First-principles data

r2SCAN gives tetragonal UMn2Ge2 (I4/mmm) a maximum sphere-projected spin moment of 3.54 μB. r2SCAN+U+rVV10 predicts that trigonal ScCrBr6 (P-31c) has a maximum sphere-projected spin moment of 2.91 μB. r2SCAN gives rhombohedral K2La2IrO7 (R-3c) a maximum sphere-projected spin moment of 1.16 μB and a stabilization energy of the best altermagnetic state over the best competing magnetic state of -15 meV per magnetic atom. r2SCAN predicts that Mn2Pd8Sb (C2/m) has a maximum sphere-projected spin moment of 4.14 μB. r2SCAN gives Co2FeGa (P4/mmm) a maximum sphere-projected spin moment of 3.11 μB. r2SCAN+rVV10 gives trigonal LiAgOsBr6 (P-31c) a maximum sphere-projected spin moment of 1.18 μB. r2SCAN+U gives orthorhombic BaLaMnO4 (Pnma) a maximum sphere-projected spin moment of 3.15 μB and a stabilization energy of the best altermagnetic state over the best competing magnetic state of -6.4 meV per magnetic atom. r2SCAN+U+rVV10 predicts that orthorhombic TlFeI3 (Pnma) has a maximum sphere-projected spin moment of 3.62 μB, a mean spin-splitting energy over the uppermost 1 eV of the occupied bands of 0.015 eV, a splitting between spin-up and spin-down bands averaged over the bottom 1 eV of empty states of 0.004 eV and a stabilization energy of the best altermagnetic state over the best competing magnetic state of 0.3 meV per magnetic atom. r2SCAN+U predicts that NiTi(PO4)2 (P21/m) has a maximum sphere-projected spin moment of 1.71 μB. r2SCAN+U+rVV10 gives monoclinic CaFe2I8 (C2/m) a maximum sphere-projected spin moment of 3.81 μB. r2SCAN predicts that monoclinic CoMo2S4 (C2/c) has a maximum sphere-projected spin moment of 2.14 μB and a stabilization energy of the best altermagnetic state over the best competing magnetic state of -3.7 meV per magnetic atom. Measurements on CoMo2S4 (Cc) find an ordered moment of 2.14 μB (for Co, at a low temperature, by neutron diffraction, on a powder). r2SCAN gives MnPd4Al5 (P4/mmm) a maximum sphere-projected spin moment of 3.33 μB. r2SCAN gives tetragonal Mg2FeIr5B2 (P4/mbm) a maximum sphere-projected spin moment of 3.26 μB and a stabilization energy of the best altermagnetic state over the best competing magnetic state of -19 meV per magnetic atom. r2SCAN predicts that Mg3MnPd4 (P4/mmm) has a maximum sphere-projected spin moment of 4.21 μB. r2SCAN predicts that tetragonal CrMn2AsN (I-42m) has a maximum sphere-projected spin moment of 3.43 μB and a stabilization energy of the best altermagnetic state over the best competing magnetic state of -6.7 meV per magnetic atom. r2SCAN predicts that hexagonal YCo3B2 (P6/mmm) has a maximum sphere-projected spin moment of 0.62 μB.